costibite CoSbS (space group Pmn2$_{1}$) by r2SCAN -> Re ε$_{r}$ at 633 nm wavelength 18, ε″(633 nm) 21
SrCo2(PO4)2·2H2O (space group C2/m) by HSE06 -> theoretical band gap E$_{g}$ 4.62 eV
ordered Cd$_{0.5}$Zn$_{0.5}$Se (space group P3m1), selenium self-interstitial by r2SCAN+rVV10 with HSE06 band edges -> no. of unpaired electrons for defect charge +1 1, no. of unpaired electrons for defect charge 0 0.00
Cu$_{2}$GaAl$_{2}$ (space group Pmmn) by r2SCAN -> unscreened Drude plasma energy 6.00 eV, lowest unscreened intraband plasma energy over electric-field directions 4.67 eV, lowest volume plasmon energy E$_{p}$ 15.60 eV, solar absorptance of an opaque sample 35 %, luminous transmittance T$_{lum}$ for a 10 nm thin film 12 %, width of the hyperbolic region 0.00 eV
Ba$_{3}$Rh(CN)$_{3}$ (space group P6$_{3}$/m) by derived from AMSET without the carriers' screening of phonons (r2SCAN's bands fitted to HSE06's, with spin-orbit coupling), and from the phonons' Boltzmann equation (r2SCAN) -> maximum p-type thermoelectric figure of merit at 600 K (κ$_{L}$ scaled from 300 K) 0.29
BaSb$_{2}$B$_{4}$O$_{12}$ (space group C2/c), at a temperature of 300 K by r2SCAN -> median heat-carrier MFP 17 nm, median heat-carrier speed 2.4 km/s, thermal-conductivity-weighted median phonon lifetime 6.6 ps
PtSnO$_{4}$ (space group I4$_{1}$md), at a temperature of 300 K by r2SCAN -> frequency at which the normalised accumulated lattice thermal conductivity reaches 50% 84 cm⁻¹, frequency at which the normalised accumulated lattice thermal conductivity reaches 90% 181 cm⁻¹
AgInTe2 (space group I-42d), -1.6% biaxial strain in the (100) plane by PBEsol -> atomic volume 32.6 Å^3/atom; vs measured: unstrained AgInTe2 (I-42d): volume = 33.02 Å³/atom (diffraction)
CaAg$_{2}$ZnGa (space group Imm2) by r2SCAN -> plasma frequency ω$_{p}$ 6.03 eV, root mean square (RMS) electron velocity on the Fermi surface 8.69 ×10⁵ m/s, product of electrical resistivity ρ and carrier mean free path λ 12.3 ×10⁻¹⁶ Ω m², lowest Drude plasma frequency 5.53 eV, maximum Drude plasma frequency 6.34 eV, resistivity scaling figure of merit ρλ for the best axis 11.2 ×10⁻¹⁶ Ω m²
RbSnClF2 (space group Cm) by r2SCAN+rVV10 -> V$_{zz}$ at the Rb nucleus 3.74 ×10²¹ V/m², EFG asymmetry parameter η at the Rb site 0.26, Rb NQCC (absolute value) 12.1 MHz, highest NQR transition frequency for Rb 6.10 MHz, V$_{zz}$ at the Sn nucleus -21.8 ×10²¹ V/m², EFG asymmetry parameter η at the Sn site 0.30
Pt (space group Fm-3m), In migration by the vacancy mechanism, fcc, on Pt's site, paired with a vacancy of Pt by r2SCAN -> three-dimensional migration energy 1.18 eV, highest transition state energy for dopant hopping 0.64 eV, activation energy of diffusion 1.69 eV, energy required to form a vacancy 0.58 eV, dopant–vacancy binding energy (positive for a bound pair) 0.06 eV
Ni$_{3}$MnSe$_{4}$ (space group P$\bar{4}$3m) by r2SCAN (remark: metallic, and in good metals electrons carry most of the heat) -> ratio of bulk to shear moduli (K/G) 1.94, speed of sound (longitudinal) 3.39 km/s, sound velocity v$_{T}$ (shear mode) 1.88 km/s, average sound velocity 2.09 km/s, Θ$_{D}$ 232 K, glass limit of κ$_{lat}$ 0.55 W/(m K)